Calculated properties

| Crystal | Symmetry | Case | Method | Remark | Result | measured |
|---|---|---|---|---|---|---|
| ErAgGe | P-62m | - | DFT (r2SCAN) | - | N_5d(EF) of Er in states/(eV·Er atom) 0.19; N_4d(EF) of Ag in states/(eV·Ag atom) 0.015; N_4s(EF) of Ge in states/(eV·Ge atom) 0.002; N_4p(EF) of Ge in states/(eV·Ge atom) 0.069 | - |
| PdPt3Cu2 | P-3m1 | (0001) facet, top layer Pt, then Cu, Pt and Cu and, on the other side, top layer Pd, then Pt | DFT (r2SCAN) | - | mean surface excess energy per unit area 1.42 J/m2; mean direction-averaged surface stress (tensile positive) 3.1 N/m | - |
| Mg3BN3 | P4/mmm | (110) surface, 8.7 Å film | mTASK | - | conduction band minimum below the vacuum level 0.89 eV | - |
| a-Se-Si-As (32 at.% Si and 24 at.% As, balance Se) | - | - | r2SCAN with HSE06's shift | a learned potential made the glass; this method failed a lab check: Tauc gap, between like materials | calculated Tauc bandgap Eg 2.034 eV | - |
| YAg3 | Pmmn | - | DFT (r2SCAN) | - | average partial charge on yttrium by Bader partitioning 1.72 e; average partial charge on silver by Bader partitioning -0.57 e | - |
| CuFe2HfC2O4F12 | C2/c | - | hybrid DFT (HSE06) | - | calculated bandgap energy 4.39 eV | - |
| KBa2Y(CN2)4 | P422 | - | an estimate of Ce³⁺'s light (PBEsol ΔSCF and a learned potential's force constants) | - | estimated Stokes shift of the Ce³⁺ emission 0.39 eV; estimated bandwidth of each component of the Ce³⁺ emission doublet at 300 K 263 meV | - |
| VNiPt | Pmmm | - | DFT (r2SCAN) | - | magnetic moment per atom 0.07 μB/atom | - |
| YMoB4 | Pbam | - | r2SCAN+SOC | The undoped crystal's own electrons and holes change the coefficient by 10 μV/K or more up to 10¹⁸ per cm³ at 300 K, up to 10¹⁹ at 600 K and up to 10²⁰ at 900 K, and the second set's often at heavier doping and lower temperature too. Those values, of which some even have their sign reversed, hang on the gap, and on giving electrons and holes the same relaxation time. r2SCAN usually makes a gap too narrow. HSE06 gives these bands a gap of 0.54 eV | intrinsic σ/τ at 300 K 0.011 ×10¹⁸ per Ω m s; intrinsic σ/τ at 600 K 0.75 ×10¹⁸ per Ω m s; intrinsic σ/τ at 900 K 3.6 ×10¹⁸ per Ω m s | - |
| SiGe | Amm2 | +1.5% shear strain between [100] and [001] | GFN1-xTB (tight binding) | - | calculated bandgap energy 0.16 eV | Si0.5Ge0.5 (alloy, amorphous): optical gap = 1.43 eV (film, hydrogenated a-Si,Ge:H, about 50 at.% Ge, magnetron sputtered, Tauc plot) |
| amorphous Si2N2O | - | Eu on Si's site, mean over sites | hybrid DFT (HSE06) | this method failed its lab check in oxides; a learned potential made the glass; the carrier often lies away from the defect | trap level Et − Ev (0/1-) 1.38 eV; trap depth Ec − Et (0/1-) 3.30 eV | - |
| TiTa4Re5 | P4/mmm | at the lattice parameters of TiTa4Mn5 | DFT (r2SCAN) | - | single-crystal elastic constant C33 789.4 GPa; single-crystal elastic constant C44 196.2 GPa; Poisson's ratio (Voigt–Reuss–Hill average) 0.311; isotropic aggregate VP 6.113 km/s; transverse sound velocity vt of the polycrystalline aggregate 3.198 km/s; Debye temperature (elastic) 443.0 K | - |
| Ba3P4 | Fdd2 | p-type conduction | HSE06+SOC | - | maximum PF/τ at 300 K 9.1 ×10¹⁰ W/(m K² s); maximum PF/τ at 600 K 20 ×10¹⁰ W/(m K² s); maximum PF/τ at 900 K 26 ×10¹⁰ W/(m K² s) | - |
| NaSrP3O9 | P-1 | - | DFT (r2SCAN) | - | B/G 1.86; longitudinal speed of sound 5.37 km/s; sound velocity vT (shear mode) 3.00 km/s; Debye velocity 3.34 km/s; Debye temperature (ΘD) 422 K; κph,min 1.1 W/(m K) | - |
| V2GeN | P63/mmc | - | DFT (r2SCAN) | - | plasma frequency 3.44 eV; √⟨v_F²⟩ 3.74 ×10⁵ m/s; bulk resistivity × electron mean free path 17.0 ×10⁻¹⁶ Ω m²; minimum plasma frequency 2.79 eV; Drude plasma energy (maximum over directions) 3.72 eV; ρλ along the most favorable axis 13.9 ×10⁻¹⁶ Ω m² | - |
| phosphorene/HfS2 heterobilayer | - | - | r2SCAN+rVV10 | - | interlayer binding energy 16.4 meV Å⁻²; interfacial distance 3.41 angstrom; interface dipole barrier -0.0827 eV | - |
| PaAsS4 | C2 | - | hybrid DFT (HSE06) | - | calculated minimum direct band gap 2.22 eV; calculated band gap with SOC 1.98 eV; calculated min. direct gap (incl. SOC) 2.05 eV | - |
| SrRhSn4 | Cmcm | - | DFT (r2SCAN) | - | resistivity–mean free path product along the worst axis 25.9 ×10⁻¹⁶ Ω m² | - |
| P21/c As2Se3(010) on P2/c ZnWO4(110) | - | - | r2SCAN+rVV10 | - | W_sep 0.27 J/m2; smallest cross-interface atomic separation 2.57 angstrom; potential step due to the interface dipole -0.40 eV | - |
| perovskite CaSnO3 | - | (1 4 0) facet | DFT (r2SCAN) | - | surface energy 1.51 J/m2 | - |
| Ni3Sb2 | Ibam | - | DFT (r2SCAN) | - | density of states at the Fermi energy including spin-orbit interaction 0.42 per eV per atom | - |
| MoNi5Cu2 | I4/mmm | - | DFT (r2SCAN) | - | color coordinate L* 86; a* 0.00; CIELAB b* 2; chroma (C*ab) 2 | - |
| LaHgSi | Cmcm | - | DFT (r2SCAN) | - | La 5d electron count per atom (filled states) 2.4; centre of gravity of the occupied La 5d states with respect to the Fermi energy -2.53 eV; La 4f electron count per atom (filled states) 0.2; centre of gravity of the occupied La 4f states with respect to the Fermi energy -1.87 eV; Hg 5d electron count per atom (filled states) 9.9; centre of gravity of the occupied Hg 5d states with respect to the Fermi energy -7.73 eV | - |
| cubic spinel CdIn2O4 | - | - | DFT-PBE | - | unit-cell parameter a 9.315 angstrom | a = 9.166 Å (diffraction) |